Computed values

Task: estimate the BEEF-vdW result for NbS2Se2W [Amm2].
Answer: volume 21.5 Å³/atom

Q: What does PET-MAD-S 1.6 (machine-learned potential) give for Pd5Ta [P2/m]?
A: The volume is 15.3 Å³/atom.

Q: What does r²SCAN give for Np2Se5 [P42/nmc]?
A: The volume is 23.5 Å³/atom.
Experiment gives Np2Se5 (P42/nmc) a volume of 22.57 Å³/atom (100 K, diffraction).

Q: What does r²SCAN give for YIrAl4Ge2 [R-3m]?
A: The volume is 19.2 Å³/atom.

Task: estimate the r²SCAN result for YZnZr2 [Immm].
Answer: volume 23.0 Å³/atom

Q: What does HSE give for Rh3Zn [Pmmm]?
A: The volume is 13.6 Å³/atom.

Q: What does r²SCAN give for wurtz-stannite CdLi2S4Sn?
A: The volume is 22.8 Å³/atom.
When it is measured, the volume is 22.48 Å³/atom (296 K, diffraction).

Q: What does GGA-PBEsol give for ZnPb3Se2Te2 [Cmmm]?
A: The volume is 28.5 Å³/atom.

Task: estimate the r²SCAN result for Fe2GeHMn [P4/mmm].
Answer: volume 10.4 Å³/atom

Task: estimate the r2SCANh result for Li8TcO6 [R-3].
Answer: volume 8.3 Å³/atom

Q: What does r2SCAN+rVV10 give for FeS6Sc2Ta [Imma]?
A: The volume is 20.4 Å³/atom.

Q: What does r²SCAN give for ordered CuGa0.5Al0.5S2 [I-4]?
A: The volume is 18.5 Å³/atom.